Simulation summary

GaAl2PAs2 (space group Imm2)
functional: DFT (PBEsol)
lowest optical phonon at the zone centre (negative if imaginary): 90.83 cm⁻¹
mean linear thermal expansion coefficient at 300 K: 4.254 10⁻⁶/K
mean Grüneisen parameter at 300 K: 0.583
heat capacity at constant pressure at 300 K: 132.30 J/(mol K)
entropy at 298.15 K: 164.16 J/(mol K)

Pd2Ni (space group C2/m)
functional: PBEsol+DMFT
electronic heat capacity coefficient γ: 34.86 mJ/(mol K²)

TiPd4Al3 (space group R-3m)
functional: r2SCAN meta-GGA
energy above hull: 35 meV/atom
cohesive energy: 4.80 eV/atom
states at Fermi level: 0.50 per eV per atom
unenhanced Sommerfeld coefficient: 9.44 mJ/(mol K²)
density: 7.88 g/cm³

Ca2Zn5Sn (space group Cmcm)
functional: r2SCAN meta-GGA
energy above hull: 41 meV/atom
cohesive energy: 2.20 eV/atom
states at Fermi level: 0.49 per eV per atom
unenhanced Sommerfeld coefficient: 9.20 mJ/(mol K²)
density: 5.34 g/cm³
formation energy with spin-orbit coupling: -0.357 eV/atom

Ga2SnBi2 (space group P4/mbm)
functional: r²SCAN+rVV10
energy above hull: 206 meV/atom
cohesive energy: 2.72 eV/atom
states at Fermi level: 0.48 per eV per atom
unenhanced Sommerfeld coefficient: 5.70 mJ/(mol K²)
density: 8.42 g/cm³
formation energy with spin-orbit coupling: 0.223 eV/atom

A15 Nb3Sb
functional: r²SCAN, harmonic, at constant volume
harmonic heat capacity at 298 K by r2SCAN: 94.0 J/(mol K)
experimental value: Nb0.75Sb0.25 (alloy, Pm-3n): heat capacity = 24.45 J/(mol K) (300 K, heat-pulse calorimetry)

Ag2AuTe5 (space group C2/m)
functional: r²SCAN+rVV10
energy above hull: 68 meV/atom
cohesive energy: 2.84 eV/atom
states at Fermi level: 0.27 per eV per atom
unenhanced Sommerfeld coefficient: 5.20 mJ/(mol K²)
density: 8.23 g/cm³
formation energy with spin-orbit coupling: 0.002 eV/atom

Ca2RuN2 (space group C2/m)
functional: r2SCAN meta-GGA
energy above hull: 84 meV/atom
cohesive energy: 4.74 eV/atom
states at Fermi level: 0.38 per eV per atom
unenhanced Sommerfeld coefficient: 4.50 mJ/(mol K²)
density: 4.40 g/cm³

LiPd (space group P-6m2)
functional: r2SCAN meta-GGA
vibrational entropy (50 K): 5.2 J/(mol K)
vibrational entropy (100 K): 17.2 J/(mol K)
vibrational entropy (200 K): 39.4 J/(mol K)
vibrational entropy (298 K): 56.0 J/(mol K)
vibrational entropy (600 K): 88.6 J/(mol K)
vibrational entropy (1000 K): 113.6 J/(mol K)

TaRuFeAl (space group F-43m), (110) slab, 4.2 Å film
functional: PBEsol+DMFT
electronic heat capacity coefficient γ: 23.548 mJ/(mol K²)

TaPd2 (space group I4/mmm)
functional: r²SCAN, harmonic
ratio of the lowest phonon gap's upper edge to its lower (1 if there is no gap) by r2SCAN: 1.06
zero-point energy by r2SCAN: 24.8 meV per atom
vibrational entropy at 298 K by r2SCAN: 114.6 J/(mol K)

MgAu6Sb (space group P4/mmm)
functional: r2SCAN meta-GGA
energy above hull: 82 meV/atom
cohesive energy: 3.24 eV/atom
states at Fermi level: 0.34 per eV per atom
unenhanced Sommerfeld coefficient: 6.40 mJ/(mol K²)
density: 14.92 g/cm³
formation energy with spin-orbit coupling: -0.135 eV/atom

Ba2PtSiO6 (space group Ima2)
functional: PET-MAD, harmonic, on a structure that the potential relaxed and DFT didn't
ratio of the lowest phonon gap's upper edge to its lower (1 if there is no gap) by a learned potential: 1.07
zero-point energy by a learned potential: 67.9 meV per atom
vibrational entropy at 298 K by a learned potential: 217 J/(mol K)

BaAgBiS3 (space group P21/m)
functional: r²SCAN+rVV10
vibrational entropy (50 K): 41.4 J/(mol K)
vibrational entropy (100 K): 100.2 J/(mol K)
vibrational entropy (200 K): 185.4 J/(mol K)
vibrational entropy (298 K): 241.2 J/(mol K)
vibrational entropy (600 K): 343.2 J/(mol K)
vibrational entropy (1000 K): 418.8 J/(mol K)

Cs3ScSe3 (space group C2/m)
functional: r²SCAN, harmonic
ratio of the lowest phonon gap's upper edge to its lower (1 if there is no gap) by r2SCAN: 1.15
zero-point energy by r2SCAN: 18.7 meV per atom
vibrational entropy at 298 K by r2SCAN: 354.2 J/(mol K)

ordered Mg0.25Cd0.75Te (space group P-43m)
functional: r²SCAN+rVV10, harmonic
top of the phonon spectrum by r2SCAN: 262 cm⁻¹
vibrational entropy at 298 K by r2SCAN: 90.2 J/(mol K)
most imaginary phonon (negative, or 0 if there is none) by r2SCAN: 0 cm⁻¹
root-mean-square displacement of Te along one axis at 0 K by r2SCAN: 0.0433 Å
mean frequency of Te's vibrations by r2SCAN: 104 cm⁻¹
mean force constant of Te by r2SCAN: 102 N/m

CaRhGeSi2 (space group I4mm), (100) slab, 6.2 Å film
functional: PBEsol+DMFT
electronic heat capacity coefficient γ: 6.410 mJ/(mol K²)

SrBi2O4 (space group I41)
functional: r2SCAN meta-GGA
isochoric heat capacity (50 K): 49.7 J/(mol K)
isochoric heat capacity (100 K): 88.2 J/(mol K)
isochoric heat capacity (200 K): 131.6 J/(mol K)
isochoric heat capacity (298 K): 151.2 J/(mol K)
isochoric heat capacity (600 K): 168.0 J/(mol K)
isochoric heat capacity (1000 K): 172.2 J/(mol K)
experimental value: SrBi2O4 (C2/m): heat capacity = 155.6 J/(mol K) (298.15 K)

Fe2CrCSn (space group P4/mmm)
functional: PBEsol+DMFT
electronic heat capacity coefficient γ: 102.85 mJ/(mol K²)

BiTi4S8 (space group F-43m)
functional: r2SCAN meta-GGA
energy above hull: 95 meV/atom
cohesive energy: 4.72 eV/atom
states at Fermi level: 0.50 per eV per atom
unenhanced Sommerfeld coefficient: 15.2 mJ/(mol K²)
density: 3.89 g/cm³
formation energy with spin-orbit coupling: -1.268 eV/atom

La7PN5 (space group Cmcm)
functional: r2SCAN meta-GGA
energy above hull: 6 meV/atom
cohesive energy: 5.68 eV/atom
states at Fermi level: 0.30 per eV per atom
unenhanced Sommerfeld coefficient: 9.2 mJ/(mol K²)
density: 6.63 g/cm³

aluminum orthovanadate (AlVO4) (space group P-1)
functional: r2SCAN meta-GGA
isochoric heat capacity (50 K): 9.0 J/(mol K)
isochoric heat capacity (100 K): 33.6 J/(mol K)
isochoric heat capacity (200 K): 76.2 J/(mol K)
isochoric heat capacity (298 K): 101.4 J/(mol K)
isochoric heat capacity (600 K): 132.6 J/(mol K)
isochoric heat capacity (1000 K): 142.8 J/(mol K)

Ni2AuZn (space group Pmmn), (100) slab, 10.6 Å film
functional: PBEsol+DMFT
electronic heat capacity coefficient γ: 17.684 mJ/(mol K²)

Pd4Al3Ge (space group R3)
functional: r2SCAN meta-GGA
energy above hull: 24 meV/atom
cohesive energy: 4.66 eV/atom
states at Fermi level: 0.20 per eV per atom
unenhanced Sommerfeld coefficient: 3.76 mJ/(mol K²)
density: 8.25 g/cm³

PdBi2
functional: r2SCAN meta-GGA
volume change on forming from the elements: -13.06 %
heat of formation: -58.02 kJ/mol
energy above competing phases: 0.99 kJ/mol
Young's modulus: 53.400 GPa
bulk modulus: 56.9 GPa
shear modulus: 19.9 GPa

Y4PdGa3 (space group Pmm2)
functional: r2SCAN meta-GGA
energy above hull: 49 meV/atom
cohesive energy: 4.39 eV/atom
states at Fermi level: 0.74 per eV per atom
unenhanced Sommerfeld coefficient: 14.00 mJ/(mol K²)
density: 5.92 g/cm³

BiZn2IrO8 (space group Cmmm)
functional: r2SCAN meta-GGA
energy above hull: 81 meV/atom
cohesive energy: 3.91 eV/atom
states at Fermi level: 0.13 per eV per atom
unenhanced Sommerfeld coefficient: 3.7 mJ/(mol K²)
density: 7.92 g/cm³
formation energy with spin-orbit coupling: -0.960 eV/atom

Ba2Mg3AlGe4 (space group P-4m2)
functional: r2SCAN meta-GGA
energy above hull: 49 meV/atom
cohesive energy: 3.32 eV/atom
states at Fermi level: 0.17 per eV per atom
unenhanced Sommerfeld coefficient: 3.9 mJ/(mol K²)
density: 4.57 g/cm³

LaAg2CuF8 (space group P-1)
functional: r2SCAN meta-GGA
energy above hull: 82 meV/atom
cohesive energy: 4.14 eV/atom
states at Fermi level: 0.39 per eV per atom
unenhanced Sommerfeld coefficient: 11.2 mJ/(mol K²)
density: 5.44 g/cm³

glassy Ge0.44Zr0.31Nb0.18Si0.07O2.09
functional: r²SCAN+rVV10
remark: a learned potential made the glass
vibrational entropy at 300 K: 2.24 k_B per atom
zero-point energy: 76.2 meV/atom

Mg3TlN (space group Pm-3m)
functional: PET-OMAD-S (machine-learned potential)
lowest optical phonon at the zone centre (negative if imaginary): 120.3 cm⁻¹
mean linear thermal expansion coefficient at 300 K: 14.70 10⁻⁶/K
mean Grüneisen parameter at 300 K: 1.438
heat capacity at constant pressure at 300 K: 113.65 J/(mol K)
entropy at 298.15 K: 145.70 J/(mol K)

Ba2PbB6O12 (space group R-3c)
functional: r2SCAN meta-GGA
vibrational entropy (50 K): 50 J/(mol K)
vibrational entropy (100 K): 141 J/(mol K)
vibrational entropy (200 K): 288 J/(mol K)
vibrational entropy (298 K): 403 J/(mol K)
vibrational entropy (600 K): 666 J/(mol K)
vibrational entropy (1000 K): 901 J/(mol K)